What is the first ionisation energy of uranium? It is 598 kJ/mol. Neptunium's first ionisation energy is 605 kJ/mol.